- Ce8Sb2S15 (space group I41cd): PBEsol theoretical band gap 0.00 eV
- barium strontium aluminum phosphide (BaSr2Al2P4) (space group C2/m): HSE06 theoretical band gap 0.99 eV
- Hf-Co-Ni compound HfCo4Ni (space group F-43m): HSE06 theoretical band gap 0.00 eV
- ScZrNbSi3O12 (space group I41md): r²SCAN0 theoretical band gap 5.37 eV
- zinc vanadium oxide (ZnV2O6) (space group Amm2), at a pressure of 2 GPa: HSE06 theoretical band gap 3.27 eV; vs experiment: ZnV2O6 (C2/m) at ambient pressure: band gap 2.09 eV (powder, diffuse reflectance)
- lanthanum indium germanide (La6InGe2) (space group P-62m), in the La6InSn2 lattice: HSE06 theoretical band gap 0.00 eV
- Au3PTe4 (space group Pmn21): r²SCAN+rVV10 (remark: without spin-orbit coupling) theoretical band gap 0.00 eV
- radium yttrium iridium oxide (Ra2YIrO6) (space group Fm-3m): HSE06 theoretical band gap 0.93 eV